| compound | space group | system | expt. | theory | result |
|---|---|---|---|---|---|
| BaAuIn3 | I4mm | - | - | PET-MAD-S 1.6 (machine-learned potential) | lowest zone-centre optic mode frequency (negative when imaginary) 47.48 cm⁻¹ |
| NbCo2Cu | P4/mmm | - | - | r²SCAN | lowest zone-centre optic mode frequency (negative when imaginary) 153.9 cm⁻¹ |
| Ti2AuIn | P4/mmm | - | - | r²SCAN | magnitude of the Ti spin magnetic moment with spin-orbit coupling 0.90 Bohr magnetons; total spin moment (SOC included) 2.22 μB per formula unit |
| HfTi₂V | P4/mmm | - | - | r²SCAN | maximum integrated spin magnetization within an atomic sphere 2.18 Bohr magnetons |
| vanadyl trifluoride (VOF₃) | P2₁/c | hydrogen at an interstitial site (Hᵢ), chemical potential limit: equilibrium with host decomposition phases | - | r²SCAN+rVV10 with HSE06 band edges | midgap formation energy -0.23 eV |
| K₃NaO₆Zr₂ | C2/m | - | - | r²SCAN+SOC | VB spin splitting 0.00 meV; linear-in-k valence-band spin-splitting parameter 0.00 eV Å; conduction-band spin splitting 0.00 meV; coefficient α of the linear-in-k spin splitting in the conduction band 0.00 eV Å |
| BrH₂N₃Sr₆ | P3̄m1 | - | - | r²SCAN | me* 0.96 m_0 |
| AgCu₂Y₆ | Immm | - | - | r²SCAN | atomic volume 25.9 A^3/atom |
| niobium(II) oxide (NbO) | Pm3̄m | - | linear thermal expansion coefficient = 4.8 10⁻⁶/K (295 to 1123 K, quoted in a table) | r²SCAN | average linear thermal expansion coefficient at 100 K 2.2 10⁻⁶/K; average linear thermal expansion coefficient at 200 K 4.3 10⁻⁶/K; average linear thermal expansion coefficient at 300 K 5.4 10⁻⁶/K; average linear thermal expansion coefficient at 400 K 6.1 10⁻⁶/K; average linear thermal expansion coefficient at 500 K 6.4 10⁻⁶/K; average linear thermal expansion coefficient at 700 K 6.8 10⁻⁶/K |
| BYF (BaY₂F₈) | C2/m | - | - | r²SCAN | conduction-band effective mass at 8° from the normal to the (001) plane 1.1 m_0; conduction-band effective mass at 8° from the a axis 1.3 m_0; electron effective mass along b 1.8 m_0 |
| Li2Cu2O(SO4)2 | P42/m | - | - | r²SCAN+U | Vzz at the Cu nucleus -14.5 ×10²¹ V/m²; η of the EFG at Cu 0.08; Cu quadrupolar coupling constant CQ (absolute value) 76.9 MHz; highest ν_NQR(Cu) 38.5 MHz; Vzz at the S nucleus -0.82 ×10²¹ V/m²; η of the EFG at S 0.92 |
| WTaSi2C4 | P3m1 | - | - | GGA-PBEsol | enthalpy of formation 0.11 eV/atom |